- Ti3Si4C7 (R3m), +2% biaxial strain in the (10-10) plane: PBEsol volume 11.7 Å³/atom
- Ta4Ge (P21/m): r2SCAN volume 17.4 Å³/atom
- BiSc6Se3S2 (C2/m): r2SCAN volume 20.6 Å³/atom
- magnesium rhodium germanide Mg4Rh7Ge6 (No. 229): r2SCAN volume 15.5 Å³/atom
- In2Al2STe3 (P3m1): r2SCAN+D3(BJ) volume 31.1 Å³/atom
- barium yttrium neptunium oxide Ba3Y2NpO9 (No. 71): r2SCAN+U volume 16.5 Å³/atom
- Hf2Ti3VIn2C2 (Fmmm): SevenNet-0 (machine-learned potential) volume 16.0 Å³/atom
- calcium zinc oxide CaZnO2 (No. 123): OFR2 volume 12.1 Å³/atom
- intermetallic Ti5PdZn2 (No. 139): r2SCAN volume 15.9 Å³/atom
- RbSO2Br (No. 59): r2SCAN+rVV10 volume 23.5 Å³/atom
- Ni2SbTe (P-6m2): r2SCAN volume 17.7 Å³/atom
- Fr2HgF4 (I4/mmm): r2SCAN volume 23.2 Å³/atom
- Ir3PtB3 (R-3): r2SCAN volume 12.4 Å³/atom
- (AsF3)(BF3) (No. 2): r2SCAN+rVV10 volume 14.4 Å³/atom
- intermetallic V2CrGa (No. 40): r2SCAN volume 13.9 Å³/atom
- PmPuO4 (R-3m): r2SCAN volume 13.2 Å³/atom
- SnTeS4 (No. 1): HSE06+D3 volume 24.9 Å³/atom
- intermetallic YbCu4Cd (No. 216): r2SCAN volume 15.1 Å³/atom [lab value: volume 15.11 Å³/atom (diffraction)]
- AlB2-type VB2 (No. 191), +1.5% uniaxial strain along [0001]: LDA volume 7.6 Å³/atom [lab value: unstrained VB2 (P6/mmm): volume 7.82 Å³/atom (diffraction)]
- francium potassium antimonide Fr2KSb (No. 31): r2SCAN+rVV10 volume 45.9 Å³/atom
- barium aluminum tantalum oxide Ba2AlTaO6 (No. 166): r2SCAN volume 13.4 Å³/atom
- intermetallic RuPdGaAl (No. 216): HSE03 volume 13.6 Å³/atom
- scandium indium plutonium telluride Sc2In3PuTe6 (No. 12): r2SCAN+rVV10 volume 31.6 Å³/atom
- ordered HgS0.4Te0.6 (No. 119): LAK volume 33.6 Å³/atom
- intermetallic Hf2NiAl8 (No. 123): r2SCAN volume 16.2 Å³/atom
- zirconium niobium copper silicide ZrNbCu2Si4 (No. 99): r2SCAN volume 14.7 Å³/atom
- vanadium manganese carbide VMn5C3 (No. 10): r2SCAN volume 10.6 Å³/atom
- titanium bismuth nitride Ti4Bi2N (No. 139): r2SCAN volume 18.5 Å³/atom
- cesium zinc titanium chloride CsZnTiCl6 (No. 5): r2SCAN+U+rVV10 volume 30.1 Å³/atom
- CsTl2AsO4 (No. 44): r2SCAN volume 21.5 Å³/atom
- Au2ZnSiS2Se2 (No. 5): PBEsol+U volume 21.4 Å³/atom
- LaCeIr2Ga6 (Amm2), +2% biaxial strain in the (001) plane: r2SCAN+SOC volume 19.8 Å³/atom